{"compound": "Ba6IrPt2", "space_group": "R-3", "method": "DFT-r2SCAN", "formation energy [eV per atom]": -0.51}
{"compound": "MgTiAg4", "space_group": "Cmmm", "method": "DFT-HSE06", "formation energy [eV per atom]": -0.03}
{"compound": "filled skutterudite LaRu4Sb12", "method": "DFT-HSE06", "formation energy [eV per atom]": -0.50}
{"compound": "L12 Cu3Au", "space_group": "Pm-3m", "experiment": "formation enthalpy -0.07372 eV/atom (quoted from Orr)", "method": "vdW-DF2", "formation energy [eV per atom]": -0.02}
{"compound": "Ni8AuAgSn2", "space_group": "P3m1", "method": "DFT-r2SCAN", "remark": "doubtful: it includes the strain energy of another functional's geometry", "formation energy [eV per atom]": 0.05}
{"compound": "ordered Ge1.5Si1.5C", "space_group": "Cm", "method": "DFT-r2SCAN", "formation energy [eV per atom]": 0.25}
{"compound": "Ni7Si", "space_group": "Fm-3m", "method": "SevenNet-l3i5 (machine-learned potential)", "formation energy [eV per atom]": -0.20}
{"compound": "BeZn3S2Se2", "space_group": "Cmm2", "method": "DFT-PBEsol", "formation energy [eV per atom]": -0.77}
{"compound": "Lu3Ru2In", "space_group": "Cmcm", "method": "rev-vdW-DF2", "formation energy [eV per atom]": -0.40}
{"compound": "ordoñezite (ZnSb2O6)", "method": "r2SCAN+rVV10", "formation energy [eV per atom]": -1.67}
{"compound": "Rb2Mn2US6", "space_group": "C2/m", "method": "r2SCAN+rVV10", "formation energy [eV per atom]": -1.36}
{"compound": "La2CuGe", "space_group": "Fm-3m", "method": "mBEEF", "formation energy [eV per atom]": -0.49}
{"compound": "Ti2AlN", "space_group": "P6_3/mmc", "method": "DFT-r2SCAN", "formation energy [eV per atom]": -1.29}
{"compound": "InAsO4", "space_group": "Cmmm", "experiment": "InAsO4 (phase not stated): formation enthalpy -233.8 kcal/mol, or -1.69 eV/atom (298 K)", "method": "DFT-PBEsol", "formation energy [eV per atom]": -1.34}
{"compound": "hexagonal ReB2", "method": "vdW-DF3-opt2", "formation energy [eV per atom]": -0.43}
{"compound": "Zn2Sc3InO8", "space_group": "R-3m", "method": "DFT-PBEsol", "formation energy [eV per atom]": -2.61}
{"compound": "PbZn15O16", "space_group": "Cm", "method": "B3LYP", "formation energy [eV per atom]": -1.60}
{"compound": "HfZr2Ni2AuZn3", "space_group": "Amm2", "method": "DFT-r2SCAN", "formation energy [eV per atom]": -0.47}
{"compound": "CeY2NpO8", "space_group": "Pmmm", "method": "DFT-r2SCAN", "formation energy [eV per atom]": -3.58}
{"compound": "EuIr2Si2", "space_group": "I4/mmm", "method": "DFT-PBEsol", "formation energy [eV per atom]": -1.03}
{"compound": "Ti3Zn3C", "space_group": "Fd-3m", "method": "DFT-r2SCAN", "formation energy [eV per atom]": -0.52}
{"compound": "HfAgZn14", "space_group": "Amm2", "method": "DFT-r2SCAN", "formation energy [eV per atom]": -0.02}
{"compound": "UAu4Al", "space_group": "F-43m", "method": "DFT-HSE06", "formation energy [eV per atom]": -0.16}
{"compound": "Zn2GaPN4", "space_group": "I-4", "method": "DFT-HSE06", "formation energy [eV per atom]": -0.51}